Calculated properties

| formula | space group | system | measured | method | remark | result |
|---|---|---|---|---|---|---|
| Hf2ZrIr | P4/mmm | - | - | r2SCAN | - | reflectivity at 450 nm 52 %; reflectivity at 550 nm 58 %; reflectivity at 633 nm 60 %; reflectivity at 650 nm 61 % |
| DyPtSi3 | #107 | - | - | PBEsol+SOC | - | N(E) within ~0.2 eV of EF 1.496 states/eV per atom; highest spin moment of any atom 4.435 μB; max. abs. orbital moment on a single atom 2.900 μB |
| PoTe2 | #164 | - | - | HSE06+D3 | - | formation energy 0.00 eV per atom |
| Sr2SnO4 | #64 | vanadium replacing Sr, 8.33% V | undoped Sr2SnO4 (Cmce): optical gap = 4.6 eV (roughly, at an unstated temperature, by optical absorption) | HSE06 | - | calculated widest gap in the density of states around EF 2.206 eV; calculated gap between the highest occupied and lowest unoccupied levels 2.138 eV; net magnetic moment of the simulation cell (spin only) 3 μB |
| NaYNiH6 | #216 | - | - | r2SCAN | - | atomic volume 8.8 A^3/atom |
| PrV2O6(IO3) | #57 | - | - | HSE06 | 4f levels left out | calculated band-gap energy 3.92 eV |
| NaErO2 | #15 | N_O center, site 8f at 0.23 0.31 0.71 | - | r2SCAN with HSE06 band edges | - | number of unpaired electrons per defect of charge +2 1; number of unpaired electrons per defect of charge +1 2; number of unpaired electrons per defect of charge 0 1; number of unpaired electrons per defect of charge -1 0.00 |
| Ba2AuBi3 | #25 | - | - | r2SCAN+rVV10 | - | unscreened free-carrier plasma energy ħω_p 2.82 eV; lowest of the three principal unscreened plasma energies 2.21 eV; energy of the lowest-lying plasmon 10.21 eV; total solar absorptance of an opaque surface 54 %; visible light transmittance of a 10 nm film 32 %; spectral extent of optical hyperbolicity 0.29 eV |
| ZrCu2Zn3 | P6/mmm | - | - | r2SCAN | - | calculated band-gap energy 0.00 eV |
| MgNb2Co3Sb3 | #9 | - | - | r2SCAN | - | compression modulus 146 GPa |
| CdMn3Se2Te2 | R3m | at 1.5 GPa | - | HISS | not the ground state | highest spin moment of any atom 4.629 μB |
| Er3NiGaS7 | #173 | - | - | r2SCAN | - | root mean square atomic displacement (Er, ∥ c, 298 K) 0.088 Å; root mean square atomic displacement (Er, ⊥ c, 298 K) 0.090 Å; root mean square atomic displacement (Ni, ∥ c, 298 K) 0.091 Å; root mean square atomic displacement (Ni, ⊥ c, 298 K) 0.089 Å; root mean square atomic displacement (Ga, ∥ c, 298 K) 0.076 Å; root mean square atomic displacement (Ga, ⊥ c, 298 K) 0.091 Å |